1. wurtzite beryllium monosulfide, temperature: 300, grain: 20: Boltzmann equation in r2SCAN+rVV10 κ_l,avg (300 K, phonon BTE, r2SCAN) 127.88 W m-1 K-1, lattice thermal conductivity along the least conductive direction at 300 K (BTE, r2SCAN) 123.50 W m-1 K-1, ratio of largest to smallest principal lattice thermal conductivity at 300 K from the phonon Boltzmann equation at the r²SCAN level 1.05, mean ratio of phonon line width to phonon frequency at 300 K (DFT-BTE, r2SCAN) 0.30 %, relative coherence contribution to the lattice thermal conductivity at 300 K (BTE, r2SCAN) 0.00 %, r²SCAN+rVV10 κ_l,avg at T = 300 K and grain size d = 20 nm 19.0 W m-1 K-1
2. SrWN3 (#14), temperature: 300, grain: 20: Boltzmann equation in r2SCAN+rVV10 κ_l,avg (300 K, phonon BTE, r2SCAN) 2.20 W m-1 K-1, lattice thermal conductivity along the least conductive direction at 300 K (BTE, r2SCAN) 1.53 W m-1 K-1, ratio of largest to smallest principal lattice thermal conductivity at 300 K from the phonon Boltzmann equation at the r²SCAN level 2.09, mean ratio of phonon line width to phonon frequency at 300 K (DFT-BTE, r2SCAN) 2.56 %, relative coherence contribution to the lattice thermal conductivity at 300 K (BTE, r2SCAN) 10.70 %, r²SCAN+rVV10 κ_l,avg at T = 300 K and grain size d = 20 nm 1.32 W m-1 K-1
3. stishovite (silicon(IV) oxide) (#136), temperature: 300: Boltzmann equation in r2SCAN κ_l,avg (300 K, phonon BTE, r2SCAN) 83.83 W m-1 K-1, lowest directional κ_L at 300 K (r2SCAN) 66.1 W m-1 K-1, ratio of largest to smallest principal lattice thermal conductivity at 300 K from the phonon Boltzmann equation at the r²SCAN level 1.81, mean ratio of phonon line width to phonon frequency at 300 K (DFT-BTE, r2SCAN) 0.46 %, relative coherence contribution to the lattice thermal conductivity at 300 K (BTE, r2SCAN) 0.42 % [experimental value: thermal conductivity = 80 W/(m K) (single crystal, 295 K, time-domain thermoreflectance)]
4. ordered Mg0.5Hg0.5Se (#122), temperature: 300: Boltzmann equation in r2SCAN+rVV10 κ_l,avg (300 K, phonon BTE, r2SCAN) 0.63 W m-1 K-1, lattice thermal conductivity along the least conductive direction at 300 K (BTE, r2SCAN) 0.60 W m-1 K-1, ratio of largest to smallest principal lattice thermal conductivity at 300 K from the phonon Boltzmann equation at the r²SCAN level 1.12, mean ratio of phonon line width to phonon frequency at 300 K (DFT-BTE, r2SCAN) 6.00 %, relative coherence contribution to the lattice thermal conductivity at 300 K (BTE, r2SCAN) 19.00 %